Within PBEsol, hexagonal MgZnO2 (magnesium zinc oxide) (P-6m2) (+2% isotropic strain within the (0001) plane) is found to have a lowest zone-center optical phonon frequency (negative if imaginary) of 195.7 cm⁻¹, a directionally averaged lattice thermal conductivity κL at 300 K of 26.05 W m⁻¹ K⁻¹, an in-plane (⊥ c) lattice thermal conductivity at 300 K of 21.37 W m⁻¹ K⁻¹, a lattice thermal conductivity κL along c at 300 K of 35.41 W m⁻¹ K⁻¹ and an isotropic average of the lattice thermal conductivity tensor at 300 K in the absence of isotopic disorder of 26.71 W m⁻¹ K⁻¹.

Experimentally, CaMgC2O6 (R-3) has a thermal conductivity of 5.51 W/(m K) (dolomite, 293 K), a thermal conductivity of 4.7 W/(m K) (dolomite, single crystal, in the basal plane, 298 K) and a thermal conductivity of 4.3 W/(m K) (dolomite, single crystal, along c, 298 K). dolomite CaMgC2O6 (R-3) was studied in PBEsol, where its lowest zone-center optical phonon frequency (negative if imaginary) equals 147.4 cm⁻¹, its directionally averaged lattice thermal conductivity κL at 300 K equals 6.637 W m⁻¹ K⁻¹, its in-plane (⊥ c) lattice thermal conductivity at 300 K equals 7.056 W m⁻¹ K⁻¹, its lattice thermal conductivity κL along c at 300 K equals 5.798 W m⁻¹ K⁻¹ and its isotropic average of the lattice thermal conductivity tensor at 300 K in the absence of isotopic disorder equals 6.677 W m⁻¹ K⁻¹.

Within PBEsol, tetragonal In2PAs (P-4m2) (pressure: 4 GPa) is found to have a lowest zone-center optical phonon frequency (negative if imaginary) of 55.31 cm⁻¹.

Within PET-OMat-S (machine-learned potential), tetragonal intermetallic NiAgCu2 (P4/mmm) is found to have a lowest zone-center optical phonon frequency (negative if imaginary) of 121.9 cm⁻¹.

Within PBEsol, tetragonal Zn2SSe (P-4m2) is found to have a lowest zone-center optical phonon frequency (negative if imaginary) of 69.45 cm⁻¹, a directionally averaged lattice thermal conductivity κL at 300 K of 18.36 W m⁻¹ K⁻¹, an in-plane (⊥ c) lattice thermal conductivity at 300 K of 18.99 W m⁻¹ K⁻¹ and an isotropic average of the lattice thermal conductivity tensor at 300 K in the absence of isotopic disorder of 19.26 W m⁻¹ K⁻¹.

Within PBE, zinc blende SiGe (F-43m) (-2.4% isotropic strain within the (001) plane) is found to have a lowest zone-center optical phonon frequency (negative if imaginary) of 409.8 cm⁻¹.

Experiment gives unstrained SiO2 (P42/mnm) a thermal conductivity of 80 W/(m K) (single crystal, 295 K, time-domain thermoreflectance). stishovite (silicon(IV) oxide) (uniaxially strained by +2% along [110]) was studied in PBEsol, where its lowest zone-center optical phonon frequency (negative if imaginary) equals 219.4 cm⁻¹, its directionally averaged lattice thermal conductivity κL at 300 K equals 63.01 W m⁻¹ K⁻¹, its in-plane (⊥ c) lattice thermal conductivity at 300 K equals 46.82 W m⁻¹ K⁻¹, its lattice thermal conductivity κL along c at 300 K equals 95.38 W m⁻¹ K⁻¹ and its isotropic average of the lattice thermal conductivity tensor at 300 K in the absence of isotopic disorder equals 64.04 W m⁻¹ K⁻¹.

Within r²SCAN, tetragonal HfZrCSi (P4/mmm) is found to have a lowest zone-center optical phonon frequency (negative if imaginary) of 24.26 cm⁻¹.

Within PBEsol, cubic intermetallic RhCuAl (F-43m) is found to have a lowest zone-center optical phonon frequency (negative if imaginary) of 198.5 cm⁻¹, an electron-phonon mass enhancement parameter λ of 0.558 and an electron mean free path (EMFP) at 300 K of 5.590 nm.

trigonal intermetallic TiAl2 (P-3m1) was studied in PBEsol, where its lowest zone-center optical phonon frequency (negative if imaginary) equals 136.1 cm⁻¹.

Within non-SCC DFTB+LJ (tight binding), a 2D sheet of moly disulfide (biaxial strain ε∥ = +1.5%) is found to have a lowest zone-center optical phonon frequency (negative if imaginary) of 480.6 cm⁻¹.

As measured, unstrained LaH2 (Fm-3m) has a resistivity of 30 μΩ cm (295 K). Within PBEsol, cubic lanthanum dihydride (-1% isotropic strain within the (001) plane) is found to have a lowest zone-center optical phonon frequency (negative if imaginary) of 846.9 cm⁻¹, a ρab (phonon-limited, 300 K) of 15.70 μΩ-cm, a c-axis electron-phonon resistivity at 300 K of 16.86 μΩ-cm, an electron-phonon mass enhancement parameter λ of 0.197 and an electron mean free path (EMFP) at 300 K of 10.59 nm.

CdCl2 (R-3m) (at 1.5 GPa) was studied in PBE+D3(BJ), where its lowest zone-center optical phonon frequency (negative if imaginary) equals 135.0 cm⁻¹, its directionally averaged lattice thermal conductivity κL at 300 K equals 2.780 W m⁻¹ K⁻¹, its in-plane (⊥ c) lattice thermal conductivity at 300 K equals 3.421 W m⁻¹ K⁻¹, its lattice thermal conductivity κL along c at 300 K equals 1.500 W m⁻¹ K⁻¹ and its isotropic average of the lattice thermal conductivity tensor at 300 K in the absence of isotopic disorder equals 2.804 W m⁻¹ K⁻¹.

A 2D sheet of WPCl (biaxial strain ε∥ = +2%) was studied in PBEsol, where its lowest zone-center optical phonon frequency (negative if imaginary) equals 214.9 cm⁻¹.

tetragonal Pt2GeSi (P4/mmm) (same cell size and shape as Ru2GeSi) was studied in r²SCAN, where its lowest zone-center optical phonon frequency (negative if imaginary) equals 83.55 cm⁻¹, its ρab (phonon-limited, 300 K) equals 11.98 μΩ-cm, its c-axis electron-phonon resistivity at 300 K equals 12.69 μΩ-cm, its electron-phonon mass enhancement parameter λ equals 0.630 and its electron mean free path (EMFP) at 300 K equals 8.233 nm.

Within PBEsol, cubic double perovskite barium magnesium tungstate is found to have a lowest zone-center optical phonon frequency (negative if imaginary) of 118.6 cm⁻¹, a directionally averaged lattice thermal conductivity κL at 300 K of 6.303 W m⁻¹ K⁻¹ and an isotropic average of the lattice thermal conductivity tensor at 300 K in the absence of isotopic disorder of 6.367 W m⁻¹ K⁻¹.